According to PBEsol ΔSCF, scaled to measurement, Ca<sub>3</sub>HfMgO<sub>12</sub>Si<sub>3</sub> (Ia-3) has an estimated position of the lowest-energy 4f–5d absorption of trivalent cerium of 2.68 eV.

At the r²SCAN+rVV10 level, K2P3 (Fmmm) shows a nearest-neighbour spacing d(P–P) of 2.15 Å and a minimum K–P interatomic distance of 3.32 Å.

According to r²SCAN+rVV10 with HSE06 band edges, WSi<sub>2</sub>(110)/TeO<sub>2</sub>(110) (remark: this method failed a lab check: a barrier's change between two metals on one substrate) has an n-type Schottky barrier of 2.07 eV and a p-type Schottky barrier of 2.05 eV.

According to r²SCAN+rVV10 with HSE06 band edges, a Bi-on-Sr antisite in BiFS<sub>2</sub>Sr (P4/nmm) (in the growth that favours it most) (remark: further charges may be stable; By its imaginary polar vibration the perfect crystal would distort at 0 K, and these numbers are for the undistorted form) has a defect formation energy of the +1 charge state for E<sub>F</sub> at the valence band edge of -0.73 eV and a defect formation energy of the 0 charge state for E<sub>F</sub> at the valence band edge of 0.49 eV.

According to r²SCAN+rVV10 with HSE06 band edges, Se-site F in CdMgSe<sub>2</sub> (P3m1) (site 1b at 1/3 2/3 0.11) (remark: further charges may be stable) has an ε(+1/-1) − E<sub>v</sub> of 1.99 eV and an E<sub>c</sub> − ε(+1/-1) of 0.37 eV.

At the SevenNet-l3i5 (machine-learned potential) level, GaIr<sub>3</sub>V<sub>2</sub> (P4/mmm) shows an E<sub>form</sub> of -0.49 eV per atom.

At the DFT-r2SCAN level, Ho<sub>2</sub>S<sub>4</sub>Zn (Pnma) (at 300 K) shows a phonon thermal conductivity of 4.1 W/m-K, an isotope-pure lattice thermal conductivity (LTC) of 4.1 W/m-K, a lattice contribution to the thermal conductivity with 100 nm grains of 2.0 W/m-K, a phonon thermal diffusivity D<sub>ph</sub> of 2.5 mm²/s, a C<sub>V</sub> per unit volume of 1.62 MJ/(m³ K) and a heat-capacity-weighted phonon–phonon linewidth in per cent of frequency of 2.1.

At the HSE06+BSE level, Mg2PN3 (Cmc21) shows an E<sub>B</sub> of the lowest-lying direct exciton of 0.571 eV and a n(589 nm) with excitonic effects of 2.091.

At the DFT-r2SCAN level, La<sub>8</sub>SnZn<sub>2</sub> (C2/m) shows an E<sub>form</sub> of -0.30 eV per atom.

According to r²SCAN+rVV10, amorphous Ge42As17Sb10Te31 (remark: a learned potential made the glass) has a mass density of 5.452 g/cc, a modulus of elasticity of 36.430 GPa, an average atomic coordination of 3.160, an average bond length d<sub>avg</sub> of 2.624 Å and a formation energy E<sub>f</sub> of 0.089 eV per atom.

At the DFT-r2SCAN level, Ca<sub>3</sub>KO<sub>6</sub>Rh (R-3c) shows a calculated bandgap of 0.15 eV.

At the DFT-HSE06 level, BInTi<sub>3</sub> (Pm-3m) shows a softest optical mode frequency at q = 0 (negative if unstable) of 157.8 cm-1.

At the r²SCAN+rVV10 level, AsSc<sub>3</sub>Te<sub>3</sub> (I4<sub>1</sub>32) shows a modulus of elasticity in shear of 36 GPa and a modulus of elasticity of 89 GPa.

At the SG4 level, InMgScY (F-43m) shows a softest optical mode frequency at q = 0 (negative if unstable) of 141.1 cm-1.

At the DFT-r2SCAN level, B<sub>6</sub>Ge<sub>2</sub>O<sub>16</sub>Sr<sub>3</sub> (P-1) shows an energy above the convex hull of 0.0 meV per atom, a cohesive energy E<sub>c</sub> of 6.24 eV per atom and a ρ of 4.10 g/cc.

At the DFT (LDA) level, Ti2AgPdGa2 (P-6m2) (at 12 GPa) shows a density of states N(E) averaged over approximately E<sub>F</sub> ± 0.2 eV of 0.651 states/eV per atom.

At the DFT-r2SCAN level, Nb<sub>5</sub>O<sub>9</sub>Sr<sub>2</sub> (P4/mmm) shows a modulus of elasticity in shear of 109 GPa, a modulus of elasticity of 276 GPa, a Poisson's ratio of 0.27, a ρ of 6.28 g/cc, a bulk modulus under hydrostatic loading of 197 GPa and a universal anisotropy index (5G_V/G<sub>R</sub> + K<sub>V</sub>/K<sub>R</sub> − 6) of 0.46.

According to r²SCAN+SOC, holes in Ag<sub>4</sub>O<sub>4</sub>Si (P4<sub>2</sub>/n) (remark: The undoped crystal's own electrons and holes change the coefficient by 10 μV/K or more up to 10¹⁸ per cm³ at 900 K, and the second set's often at heavier doping and lower temperature too. Those values hang on the gap, and on giving electrons and holes the same relaxation time. r2SCAN usually makes a gap too narrow. HSE06 gives these bands a gap of 1.84 eV) has a Seebeck coefficient at 300 K and a carrier concentration of 1e+18 cm⁻³ of 589 uV/K, a Seebeck coefficient at 300 K and a carrier concentration of 1e+19 cm⁻³ of 391 uV/K, a Seebeck coefficient at 300 K and a carrier concentration of 1e+20 cm⁻³ of 201 uV/K and a Seebeck coefficient at 300 K and a carrier concentration of 1e+21 cm⁻³ of 64 uV/K.

At the DFT-r2SCAN level, Sr3GeO5 (P4/ncc) (at 300 K) shows a wavenumber below which vibrational modes carry 50% of the heat current of 53 cm-1 and a wavenumber below which vibrational modes carry 90% of the heat current of 149 cm-1.

At the r²SCAN+rVV10 level, Br<sub>6</sub>CdGeLi<sub>2</sub> (R3) shows an energy above the convex hull of 33 meV per atom, a cohesive energy E<sub>c</sub> of 2.90 eV per atom and a ρ of 4.40 g/cc.

According to WC, CuIrMgZr (F-43m) has a softest optical mode frequency at q = 0 (negative if unstable) of 107.6 cm-1.

At the OFR2 level, ZrTaSeTe3 (P3m1) shows a density of states N(E) averaged over approximately E<sub>F</sub> ± 0.4 eV of 0.441 states/eV per atom.

At the PET-OMat-S (machine-learned potential) level, orthorhombic SnTi<sub>3</sub> (remark: without LO-TO splitting) shows a highest-frequency Γ mode without LO–TO splitting of 265 cm-1.

At the DFT-r2SCAN level, Au<sub>4</sub>LaSn<sub>12</sub> (Im-3) shows a mean net atomic charge of La from Bader analysis of 1.53 e, a mean net atomic charge of Au from Bader analysis of -1.06 e and a mean net atomic charge of Sn from Bader analysis of 0.22 e.